DFT results

Formula  Space group  System  Functional  Remark  Total (electronic + ionic) dielectric constant  observed
AgTeO3  P21/m  -  DFT (r2SCAN)  -  24.8  -
1:2 ordered perovskite Ba$_{3}$MgNb$_{2}$O$_{9}$  -  -  BLYP  -  74.6  static permittivity 32 (microwave measurement)
BiInO2S  P4mm  -  r2SCAN+D3(BJ)  -  47.4  -
In$_{4}$Si$_{3}$GeO$_{14}$  Pm, no. 6  -  DFT (PBEsol)  -  11.7  -
fergusonite LaNbO$_{4}$  C2/c, no. 15  +2% isotropic strain within the (010) plane  DFT (PBEsol)  -  25.7  unstrained LaNbO4 (C2/c): static permittivity 19.3 (ceramic, microwave frequency)
NdTiTaO$_{6}$  Pc, no. 7  -  r2SCANh  -  18.2  NdTiTaO6 (alloy, Pnma): static permittivity 43.1 (95% dense, microwave post resonator)
Na$_{2}$Sb$_{4}$O$_{11}$  R$\bar{3}$c, no. 167  -  hybrid DFT (HSE06)  -  14.1  -
KSnF$_{3}$  P2$_{1}$/m, no. 11  -  DFT (r2SCAN)  -  9.8  -
15R-ZnS  -  -  DFT (r2SCAN)  -  8.4  ZnS (phase not stated): static permittivity 8.4 (radar frequency)
famatinite-type InGa$_{3}$N$_{4}$  -  -  DFT (PBEsol)  doubtful  11.7  -
Y2S3  Fddd  -  DFT (r2SCAN)  -  14.1  -
NaRhS$_{2}$  R3m, no. 160  -  DFT (PBEsol)  doubtful  15.0  -
PrScO3  Pnma  -  DFT (r2SCAN)  -  23.9  PrScO3 (Pnma): static permittivity 29 (film, along b, microwave microscopy)
CuGaC$_{4}$N$_{4}$  P$\bar{4}$3m, no. 215  +1.5% strain along the [111] axis, no transverse cell relaxation  DFT (r2SCAN)  -  3.3  -
SrCa$_{3}$O$_{4}$  P$\bar{4}$3m, no. 215  -  DFT (r2SCAN)  -  6.8  -
CaAuF$_{4}$  I4/mcm, no. 140  -  r2SCAN and HSE06  -  6.6  -
MgLa2TiO6  C2/m  +1.2% uniaxial strain along [001]  DFT (PBEsol)  -  37.9  unstrained La(Mg0.5Ti0.5)O3 (alloy, P21/c): static permittivity 29 (ceramic, at microwave frequency)
CaBrCl  Cmmm, no. 65  1:1 superlattice  DFT (PBEsol)  -  7.4  -
C$_{8}$H$_{6}$O$_{5}$Zn  C2/c, no. 15  -  r2SCAN and r2SCAN+rVV10  -  5.1  -
MgGaON  Pca2$_{1}$, no. 29  -  DFT (r2SCAN)  -  7.8  -
Hg4AsP7  P1  -  DFT (r2SCAN)  -  16.3  -
YZn$_{3}$InO$_{6}$  R3m, no. 160  in the unit cell of ScZn$_{3}$InO$_{6}$  DFT (r2SCAN)  doubtful  12.5  -
Rb$_{2}$Au$_{2}$SeS$_{3}$  Amm2, no. 38  -  DFT (r2SCAN)  -  8.5  -
K$_{3}$B$_{6}$O$_{10}$Cl  R3m, no. 160  -  DFT (r2SCAN)  -  5.5  -
NaGeCl$_{3}$  R3c, no. 161  +2.25% equibiaxial strain in (0001), other strain components zero  r2SCAN+D3(BJ)-ATM  -  4.8  -
Li$_{5}$TaO$_{5}$  C2/m, no. 12  -  r2SCANh  -  19.1  -
CsSCN  Pnma, no. 62  -  r2SCAN and r2SCAN+rVV10  -  5.0  -
LaBS3  Pna21  -  DFT (r2SCAN)  -  14.2  -
chalcopyrite ZnSiAs$_{2}$  I$\bar{4}$2d, no. 122  -  r2SCAN+D3  -  12.4  -
matlockite-type BaFCl  -  [001], [110] shear strain component = +3.6%  DFT (r2SCAN)  -  8.3  -
Sr$_{2}$Pd$_{3}$O$_{8}$  C2/m, no. 12  -  DFT (r2SCAN)  -  10.6  -
AuGaSe$_{2}$O$_{8}$  C2/m, no. 12  -  DFT (PBEsol)  -  7.4  -